{"compound": "Heusler LiPd₂Ge", "space_group": "#225", "method": "PBEsol", "minimum optical phonon frequency ω_min at the Γ point (imaginary modes negative) [cm^-1]": 130.1}
{"compound": "CuAl3", "space_group": "R-3m", "method": "PET-OMAD-S (machine-learned potential)", "shear modulus (VRH average) [GPa]": 25.47, "VRH-averaged elastic modulus E [GPa]": 69.46, "single-crystal elastic constant C11 [GPa]": 115.1, "single-crystal elastic constant C12 [GPa]": 50.37, "single-crystal elastic constant C13 [GPa]": 78.78, "single-crystal elastic constant C33 [GPa]": 136.9}
{"compound": "YAuSi", "space_group": "#194", "method": "r2SCAN", "theoretical density [g/cm3]": 8.40, "formation energy with respect to competing phases [meV atom⁻¹]": -29, "crystal binding energy relative to isolated atoms [eV atom⁻¹]": 4.99, "density of states at the Fermi level [per eV per atom]": 0.44}
{"compound": "RbAt", "space_group": "Fm-3m", "method": "r2SCAN+rVV10", "pressure derivative of the average refractive index (dn/dP) [10⁻³ per GPa]": 42.98, "maximum stress-optic coefficient [per TPa]": 14.68, "max. AOFM for longitudinal acoustic waves [10⁻¹⁵ s³/kg]": 43}
{"compound": "K3AuO", "space_group": "Pm-3m", "method": "WC", "remark": "doubtful", "reciprocal of the direction-averaged inverse hole effective mass [mₑ]": 2.044}
{"compound": "Al2Te3", "space_group": "Cc", "expt.": "Al2Te3 (hexagonal, P63mc): band gap 2.2 eV", "method": "r2SCAN", "computed smallest direct gap [eV]": 1.96}
{"compound": "ordered Mo₀.₅W₀.₅C", "space_group": "#26", "system": "(2,2) superlattice", "method": "PBEsol", "average nearest-neighbor distance around Mo (CN = 6) [Å]": 2.189}
{"compound": "fcc Ir", "space_group": "#225", "system": "uniaxial strain ∥ [001]: +2.4%", "method": "GFN1-xTB (tight binding)", "strain energy [meV atom⁻¹]": 8.017, "σ (uniaxial, tension positive) [GPa]": 6.216}
{"compound": "Bi₂B₆O₉S₃", "space_group": "#2", "method": "r2SCAN+rVV10", "total magnetic moment per atom [μ_B/atom]": 0.00}
{"compound": "CdZnSe2", "space_group": "R3m", "method": "PBE", "E_f [eV atom⁻¹]": -0.65}
{"compound": "wurtzite ZnS", "space_group": "#186", "system": "-3% uniaxial deformation along [0001], cell otherwise fixed", "expt.": "unstrained ZnS (P63mc): hole mass 0.49 m_e (in the basal plane, top)", "method": "PBEsol", "reciprocal of the direction-averaged inverse hole effective mass [mₑ]": 0.410, "strain energy [meV atom⁻¹]": 8.778, "σ (uniaxial, tension positive) [GPa]": -4.712}
{"compound": "Pt₂Cu₃", "space_group": "#164", "method": "r2SCAN", "minimum optical phonon frequency ω_min at the Γ point (imaginary modes negative) [cm^-1]": 89.28}